[PET-OMat-S (machine-learned potential)] rock-salt aluminum nitride, at a pressure of 5 GPa: average volume per atom = 8.2 A^3/atom; vs expt.: AlN (P63mc) at ambient pressure: volume = 10.43 Å³/atom (diffraction)